Calculated properties

With DFT-r2SCAN, we obtain for Zr4AlN2 [Cmcm] (remark: metallic, and in good metals electrons carry most of the heat) an electronic thermal conductivity by Wiedemann Franz at 300 K of 19 W/(m K), a bulk over shear modulus of 1.70, a longitudinal sound speed of 6.91 km/s, a transverse sound speed of 3.97 km/s, a mean sound speed of 4.41 km/s, a Debye temperature of 523 K and a minimum lattice thermal conductivity of 1.3 W/(m K).
Calculations on platinum (Pt) [Fm-3m] (T = 300 K) with DFT-r2SCAN (remark: metallic, and in good metals electrons carry most of the heat; the lattice part leaves out scattering by electrons, so may be too high) yield an electronic thermal conductivity by Wiedemann Franz at 300 K of 79 W/(m K), a lattice thermal conductivity of 9.5 W/(m K), an isotopically pure lattice thermal conductivity of 9.5 W/(m K), a lattice thermal conductivity in 100 nm grains of 7.6 W/(m K), a lattice thermal diffusivity of 3.6 mm²/s, an isochoric heat capacity of 2.63 MJ/(m³ K) and a heat capacity weighted anharmonic linewidth percent of frequency of 2.0. As measured, it has a thermal conductivity of 71.1 W/(m K) (fcc, 273 to 373 K).
Calculations on LaYGaSn [Amm2] with DFT-r2SCAN (remark: metallic, and in good metals electrons carry most of the heat) yield an electronic thermal conductivity by Wiedemann Franz at 300 K of 11 W/(m K), a bulk over shear modulus of 1.55, a longitudinal sound speed of 4.40 km/s, a transverse sound speed of 2.59 km/s, a mean sound speed of 2.87 km/s, a Debye temperature of 281 K and a minimum lattice thermal conductivity of 0.58 W/(m K).
With DFT-r2SCAN, we obtain for MgZnSn [F-43m] (remark: metallic, and in good metals electrons carry most of the heat) an electronic thermal conductivity by Wiedemann Franz at 300 K of 50 W/(m K), a bulk over shear modulus of 1.88, a longitudinal sound speed of 4.28 km/s, a transverse sound speed of 2.39 km/s, a mean sound speed of 2.66 km/s, a Debye temperature of 284 K and a minimum lattice thermal conductivity of 0.65 W/(m K).
With DFT-r2SCAN, we obtain for SrZnSi [P63/mmc] (remark: metallic, and in good metals electrons carry most of the heat) an electronic thermal conductivity by Wiedemann Franz at 300 K of 9.9 W/(m K), a bulk over shear modulus of 1.25, a longitudinal sound speed of 5.19 km/s, a transverse sound speed of 3.23 km/s, a mean sound speed of 3.56 km/s, a Debye temperature of 368 K and a minimum lattice thermal conductivity of 0.78 W/(m K).
With DFT-r2SCAN, we obtain for L12 titanium trialuminide (remark: metallic, and in good metals electrons carry most of the heat) an electronic thermal conductivity by Wiedemann Franz at 300 K of 68 W/(m K), a bulk over shear modulus of 1.47, a longitudinal sound speed of 8.00 km/s, a transverse sound speed of 4.77 km/s, a mean sound speed of 5.28 km/s, a Debye temperature of 631 K and a minimum lattice thermal conductivity of 1.6 W/(m K). As measured, TiAl3 (I4/mmm) has a Debye temperature of 681 K (single crystal, 295 K, from elastic constants, ultrasonic velocities).
Calculations on Hf4SnSiC2 [P-6m2] with DFT-r2SCAN (remark: metallic, and in good metals electrons carry most of the heat) yield an electronic thermal conductivity by Wiedemann Franz at 300 K of 29 W/(m K), a bulk over shear modulus of 1.53, a longitudinal sound speed of 5.15 km/s, a transverse sound speed of 3.05 km/s, a mean sound speed of 3.37 km/s, a Debye temperature of 396 K and a minimum lattice thermal conductivity of 0.97 W/(m K).
Calculations on Mn7Pd9 [I4/mmm] (T = 300 K) with DFT-r2SCAN (remark: metallic, and in good metals electrons carry most of the heat; the lattice part leaves out scattering by electrons, so may be too high) yield an electronic thermal conductivity by Wiedemann Franz at 300 K (PBEsol) of 56 W/(m K), a lattice thermal conductivity of 5.7 W/(m K), an isotopically pure lattice thermal conductivity of 5.8 W/(m K), a lattice thermal conductivity in 100 nm grains of 4.3 W/(m K), a lattice thermal diffusivity of 2.1 mm²/s, an isochoric heat capacity of 2.67 MJ/(m³ K) and a heat capacity weighted anharmonic linewidth percent of frequency of 1.2.